AuSn4 / r²SCAN / relative formation volume ΔVf/V_elements -0.192 % / ΔHf -34.60 kJ/mol / energy relative to the lowest-energy decomposition products 15.0 kJ/mol
Zn3B7O13F [R3c] / r²SCAN / vibrational entropy S_vib at T = 50 K 10 J/(mol K) / vibrational entropy S_vib at T = 100 K 53 J/(mol K) / vibrational entropy S_vib at T = 200 K 163 J/(mol K) / vibrational entropy S_vib at T = 298 K 271 J/(mol K) / vibrational entropy S_vib at T = 600 K 557 J/(mol K) / vibrational entropy S_vib at T = 1000 K 823 J/(mol K)
PdIn2Br4Cl2 [I4/mmm] / PBEsol+DMFT / Sommerfeld parameter γ 2.151 mJ/(mol K²)
Sr3IrSn3 [C2/m] / r²SCAN / hull distance 23 meV atom⁻¹ / crystal binding energy relative to isolated atoms 3.87 eV atom⁻¹ / density of states at the Fermi energy 0.53 per eV per atom / bare Sommerfeld coefficient 8.68 mJ/(mol K²) / D_calc 6.36 g/cm3 / formation energy with SOC -0.685 eV atom⁻¹
Ba₅PBr₅ [C2/m, No. 12] / r2SCAN+rVV10 / hull distance 56 meV atom⁻¹ / crystal binding energy relative to isolated atoms 4.03 eV atom⁻¹ / density of states at the Fermi energy 0.41 per eV per atom / bare Sommerfeld coefficient 10.8 mJ/(mol K²) / D_calc 4.46 g/cm3
TlNdTe₂ [R3̄m, No. 166] / r2SCAN+rVV10 / Cv (T = 50 K) 64.4 J/(mol K) / Cv (T = 100 K) 88.0 J/(mol K) / Cv (T = 200 K) 96.4 J/(mol K) / Cv (T = 298 K) 98.4 J/(mol K) / Cv (T = 600 K) 99.6 J/(mol K) / Cv (T = 1000 K) 99.6 J/(mol K)
SrScAu₂Ga₂ [P3̄m1, No. 164] / r²SCAN / hull distance 0.0 meV atom⁻¹ / crystal binding energy relative to isolated atoms 3.87 eV atom⁻¹ / density of states at the Fermi energy 0.43 per eV per atom / bare Sommerfeld coefficient 6.06 mJ/(mol K²) / D_calc 8.52 g/cm3 / formation energy with SOC -0.835 eV atom⁻¹
MgTiIrGa [F4̄3m, No. 216] / r²SCAN / Cv (T = 50 K) 22.0 J/(mol K) / Cv (T = 100 K) 53.6 J/(mol K) / Cv (T = 200 K) 81.6 J/(mol K) / Cv (T = 298 K) 90.8 J/(mol K) / Cv (T = 600 K) 97.2 J/(mol K) / Cv (T = 1000 K) 98.8 J/(mol K)
Y6Co2Au [Immm] / r²SCAN / hull distance 40 meV atom⁻¹ / crystal binding energy relative to isolated atoms 4.43 eV atom⁻¹ / density of states at the Fermi energy 0.72 per eV per atom / bare Sommerfeld coefficient 15.30 mJ/(mol K²) / D_calc 6.35 g/cm3 / formation energy with SOC -0.258 eV atom⁻¹
TlV₃O₆(SeO₃)₂ [P6₃, No. 173] / r2SCAN+rVV10 / vibrational entropy S_vib at T = 50 K 50 J/(mol K) / vibrational entropy S_vib at T = 100 K 117 J/(mol K) / vibrational entropy S_vib at T = 200 K 256 J/(mol K) / vibrational entropy S_vib at T = 298 K 373 J/(mol K) / vibrational entropy S_vib at T = 600 K 634 J/(mol K) / vibrational entropy S_vib at T = 1000 K 850 J/(mol K)
SrO [P63/mmc] / PET-OMAD-S (machine-learned potential) / lowest zone-centre optic mode frequency (negative when imaginary) 121.5 cm-1 / isotropically averaged linear thermal expansion coefficient (TEC) at 300 K 9.134 ppm/K / basal-plane linear expansion coefficient α⊥ at 300 K 7.124 ppm/K / linear thermal expansion coefficient parallel to the c axis at 300 K 13.15 ppm/K / Grüneisen γ(300 K) 1.086 / constant-pressure heat capacity at 300 K 44.82 J/(mol K); vs expt.: SrO (Fm-3m): linear thermal expansion coefficient = 13.3 10⁻⁶/K (273 to 1473 K), heat capacity = 45.241 J/(mol K) (298 K); SrO (NaCl structure, Fm-3m): Grüneisen parameter = 1.68 (thermodynamic); SrO (cubic, Fm-3m): linear thermal expansion coefficient = 13.95 10⁻⁶/K (298 to 1473 K)
KLuO₂ [R3̄m, No. 166] / r²SCAN / Cv (T = 50 K) 17.6 J/(mol K) / Cv (T = 100 K) 43.2 J/(mol K) / Cv (T = 200 K) 73.2 J/(mol K) / Cv (T = 298 K) 85.6 J/(mol K) / Cv (T = 600 K) 95.6 J/(mol K) / Cv (T = 1000 K) 98.4 J/(mol K)
CdAlAsSe [R3m] / r²SCAN / lowest zone-centre optic mode frequency (negative when imaginary) 52.38 cm-1 / isotropically averaged linear thermal expansion coefficient (TEC) at 300 K 5.222 ppm/K / Grüneisen γ(300 K) 0.654 / constant-pressure heat capacity at 300 K 92.60 J/(mol K) / S at 298.15 K 136.84 J/(mol K)
KAgO [I4/mmm, No. 139] / r²SCAN / Cv (T = 50 K) 24.9 J/(mol K) / Cv (T = 100 K) 44.4 J/(mol K) / Cv (T = 200 K) 60.3 J/(mol K) / Cv (T = 298 K) 66.9 J/(mol K) / Cv (T = 600 K) 72.6 J/(mol K) / Cv (T = 1000 K) 74.1 J/(mol K)
BiNiB₃O₇ [Aem2, No. 39] / r2SCAN+U / Cv (T = 50 K) 20 J/(mol K) / Cv (T = 100 K) 54 J/(mol K) / Cv (T = 200 K) 120 J/(mol K) / Cv (T = 298 K) 173 J/(mol K) / Cv (T = 600 K) 251 J/(mol K) / Cv (T = 1000 K) 280 J/(mol K)
Mg2Pd2InGa [Pmc21] / r²SCAN / hull distance 51 meV atom⁻¹ / crystal binding energy relative to isolated atoms 3.33 eV atom⁻¹ / density of states at the Fermi energy 0.33 per eV per atom / bare Sommerfeld coefficient 4.68 mJ/(mol K²) / D_calc 6.98 g/cm3
WCo₂Al [Fm3̄m, No. 225] / PBEsol+DMFT / Sommerfeld parameter γ 30.124 mJ/(mol K²)
ZnTi2GeS6 [Imma] / PET-MAD, harmonic, on a structure that the potential relaxed and DFT didn't / edge ratio ν_high/ν_low of the lowest-lying vibrational band gap predicted by an ML potential (1 for a gapless spectrum) 1 / zero-point energy from a machine-learned potential 38.4 meV atom⁻¹ / S_vib (298 K, MLIP) 294 J/(mol K)
CrTaO5 [Pnma] / r2SCAN+U / hull distance 74 meV atom⁻¹ / density of states at the Fermi energy 0.16 per eV per atom / bare Sommerfeld coefficient 2.59 mJ/(mol K²) / D_calc 4.57 g/cm3 / formation energy with SOC -2.418 eV atom⁻¹
MgMn₂O₄ [Imma, No. 74] / r2SCAN+U / Cv (T = 50 K) 9.8 J/(mol K) / Cv (T = 100 K) 37.8 J/(mol K) / Cv (T = 200 K) 95.9 J/(mol K) / Cv (T = 298 K) 128.8 J/(mol K) / Cv (T = 600 K) 161.0 J/(mol K) / Cv (T = 1000 K) 169.4 J/(mol K)
K₃SbSe₃ [P2₁3, No. 198] / r2SCAN+rVV10 / vibrational entropy S_vib at T = 50 K 56.7 J/(mol K) / vibrational entropy S_vib at T = 100 K 135.8 J/(mol K) / vibrational entropy S_vib at T = 200 K 242.2 J/(mol K) / vibrational entropy S_vib at T = 298 K 308.7 J/(mol K) / vibrational entropy S_vib at T = 600 K 429.1 J/(mol K) / vibrational entropy S_vib at T = 1000 K 517.3 J/(mol K)
Ca₂NiIr₄P₃ [P4̄m2, No. 115] / r²SCAN / hull distance 46 meV atom⁻¹ / crystal binding energy relative to isolated atoms 5.57 eV atom⁻¹ / density of states at the Fermi energy 0.50 per eV per atom / bare Sommerfeld coefficient 11.9 mJ/(mol K²) / D_calc 10.42 g/cm3 / formation energy with SOC -0.804 eV atom⁻¹
BaRh2In [R-3m] / PBEsol+DMFT / Sommerfeld parameter γ 10.612 mJ/(mol K²)
V₄AuC₂P [P6̄m2, No. 187] / PBEsol+DMFT / Sommerfeld parameter γ 18.296 mJ/(mol K²)
Ti4MnBi2 [I4/mcm] / r²SCAN / hull distance 0.0 meV atom⁻¹ / crystal binding energy relative to isolated atoms 4.09 eV atom⁻¹ / density of states at the Fermi energy 0.38 per eV per atom / bare Sommerfeld coefficient 6.30 mJ/(mol K²) / D_calc 7.87 g/cm3 / formation energy with SOC -0.271 eV atom⁻¹; vs expt.: Sommerfeld coefficient = 56.98 mJ/(mol K²) (above the magnetic order at 1.9 K, from 10 to 18 K, from the heat capacity, on a single crystal)
SrMgSi [Pnma, No. 62] / PET-OMAD-S (machine-learned potential) / lowest zone-centre optic mode frequency (negative when imaginary) 85.43 cm-1 / isotropically averaged linear thermal expansion coefficient (TEC) at 300 K 17.89 ppm/K / Grüneisen γ(300 K) 1.452 / constant-pressure heat capacity at 300 K 71.76 J/(mol K) / S at 298.15 K 96.72 J/(mol K)
BaAu3Ga [I4mm] / r²SCAN / hull distance 18 meV atom⁻¹ / crystal binding energy relative to isolated atoms 3.65 eV atom⁻¹ / density of states at the Fermi energy 0.41 per eV per atom / bare Sommerfeld coefficient 4.85 mJ/(mol K²) / D_calc 11.25 g/cm3 / formation energy with SOC -0.611 eV atom⁻¹
Ni8RuS8 [Fm-3m] / r²SCAN / hull distance 0.0 meV atom⁻¹ / crystal binding energy relative to isolated atoms 4.46 eV atom⁻¹ / density of states at the Fermi energy 0.76 per eV per atom / bare Sommerfeld coefficient 30.4 mJ/(mol K²) / D_calc 5.59 g/cm3
SrRu₃O₉ [P2₁/m, No. 11] / r²SCAN / hull distance 53 meV atom⁻¹ / crystal binding energy relative to isolated atoms 4.94 eV atom⁻¹ / density of states at the Fermi energy 0.38 per eV per atom / bare Sommerfeld coefficient 11.7 mJ/(mol K²) / D_calc 5.60 g/cm3
Y₂Ta₄Al₃N₃ [C2/c, No. 15] / r²SCAN / hull distance 134 meV atom⁻¹ / crystal binding energy relative to isolated atoms 6.38 eV atom⁻¹ / density of states at the Fermi energy 0.43 per eV per atom / bare Sommerfeld coefficient 12.1 mJ/(mol K²) / D_calc 9.23 g/cm3 / formation energy with SOC -0.943 eV atom⁻¹
La₃MnFe₈ [R3m, No. 160] / r²SCAN / hull distance 196 meV atom⁻¹ / crystal binding energy relative to isolated atoms 4.17 eV atom⁻¹ / density of states at the Fermi energy 0.69 per eV per atom / bare Sommerfeld coefficient 19.6 mJ/(mol K²) / D_calc 7.61 g/cm3
CaPtAl₄ [Pmma, No. 51] / r²SCAN / hull distance 88 meV atom⁻¹ / crystal binding energy relative to isolated atoms 4.34 eV atom⁻¹ / density of states at the Fermi energy 0.21 per eV per atom / bare Sommerfeld coefficient 3.00 mJ/(mol K²) / D_calc 5.08 g/cm3 / formation energy with SOC -0.645 eV atom⁻¹